DFT results

A gallium substitutional on cadmium (Ga_Cd) (site 2 of 2) in trigonal CdMg2S4Zn (space group P3m1) (1-in-6 replacement) was studied in r2SCAN, where its lattice parameter a equals 3.988 angstrom, its lattice parameter c equals 26.14 angstrom, its mean distance between the dopant and its 4 nearest neighbours equals 2.362 angstrom and its volumetric strain based on volume per atom equals -0.120 %.

Within r2SCAN+D3(BJ), a selenium substitutional on sulfur (Se_S) in rhombohedral Ca2Cl2S (space group R-3m) (1-in-7 replacement) is found to have a lattice parameter a of 4.056 angstrom, a lattice parameter c of 27.11 angstrom, a mean distance between the dopant and its 6 nearest neighbours of 2.917 angstrom and a volumetric strain based on volume per atom of 0.739 %.

orthorhombic O6Pd3Zn (space group Cmmm) (ε_[010] = -1.5%, uniaxial) was studied in HSE06, where its lattice parameter a equals 7.128 angstrom, its length of lattice vector b equals 9.737 angstrom, its lattice parameter c equals 3.104 angstrom, its mass density equals 7.410 g/cm³, its mean nearest-neighbor separation equals 1.983 angstrom and its shortest center-to-vertex distance in the O coordination polyhedron equals 1.939 angstrom.

monoclinic Ac4GeI4Si (space group P2/m) ((001) in-plane biaxial strain of +1.2%) was studied in rev-vdW-DF2, where its lattice parameter a equals 8.101 angstrom, its length of lattice vector b equals 4.686 angstrom, its lattice parameter c equals 11.19 angstrom, its mass density equals 6.106 g/cm³, its mean nearest-neighbor separation equals 3.284 angstrom and its shortest center-to-vertex distance in the Ac coordination polyhedron equals 3.195 angstrom.

Within r2SCAN, tetragonal Ge3Ru4V (space group I4/mmm) is found to have a lattice parameter a of 4.242 angstrom, a lattice parameter c of 12.06 angstrom, a mass density of 10.30 g/cm³ and a mean nearest-neighbor separation of 2.581 angstrom.

Within rVV10, monoclinic C4S6 (space group P2_1/c) is found to have a lattice parameter a of 5.753 angstrom, a length of lattice vector b of 6.691 angstrom, a lattice parameter c of 10.43 angstrom, a mass density of 2.090 g/cm³, a mean nearest-neighbor separation of 1.637 angstrom and an angle β between the conventional lattice vectors a and c of 108.0 °. Measurements on it find a = 5.805 Å (293 K, X-ray diffraction, on the paper's own axes).

trigonal Ac2O3 (space group P-3m1) (under an applied pressure of 16 GPa) was studied in HSE06, where its lattice parameter a equals 4.002 angstrom, its lattice parameter c equals 5.787 angstrom, its mass density equals 10.38 g/cm³, its mean nearest-neighbor separation equals 2.457 angstrom, its shortest center-to-vertex distance in the O coordination polyhedron equals 2.401 angstrom and its longest O–X distance (X = first-shell neighbor) equals 2.680 angstrom. As measured, Ac2O3 (hexagonal La2O3 type, P-3m1) at ambient pressure has a density of 9.19 g/cm³ (X-ray diffraction). As measured, Ac2O3 (hexagonal, P-3m1) at ambient pressure has a = 4.08, c = 6.3 Å.

CaMg5AlGa (space group C2/c) was studied in r2SCAN, where its lattice parameter a equals 9.443 angstrom, its length of lattice vector b equals 10.62 angstrom, its lattice parameter c equals 8.341 angstrom, its mass density equals 2.287 g/cm³, its mean nearest-neighbor separation equals 2.846 angstrom and its angle β between the conventional lattice vectors a and c equals 116.2 °.

C40 CrSi2 (space group P6_222) was studied in PBE, where its lattice parameter a equals 4.406 angstrom and its lattice parameter c equals 6.363 angstrom. Experiment gives it a = 4.428, c = 6.369 Å (hexagonal CrSi2 type, 300 K).

FeCuC5N6O (space group I4mm) (+1.6% biaxial strain in the (110) plane) was studied in r2SCAN, where its lattice parameter a equals 7.126 angstrom, its lattice parameter c equals 11.07 angstrom, its mass density equals 1.652 g/cm³, its mean nearest-neighbor separation equals 1.249 angstrom, its shortest center-to-vertex distance in the Fe coordination polyhedron equals 1.651 angstrom and its longest Fe–X distance (X = first-shell neighbor) equals 1.651 angstrom.

Within r2SCAN, monoclinic GaNbO4 (space group C2/m) is found to have a lattice parameter a of 12.51 angstrom, a length of lattice vector b of 3.796 angstrom, a lattice parameter c of 6.631 angstrom, a mass density of 5.022 g/cm³, a mean nearest-neighbor separation of 1.885 angstrom and an angle β between the conventional lattice vectors a and c of 107.9 °. Experimentally, it has a = 12.66, b = 3.792, c = 6.615 Å (diffraction, on the paper's own axes).

hexagonal BaCF2MnO3 (space group P6_3/m) was studied in HSE06, where its lattice parameter a equals 4.924 angstrom and its lattice parameter c equals 10.01 angstrom. Measurements on it find a = 4.912, c = 9.919 Å (diffraction).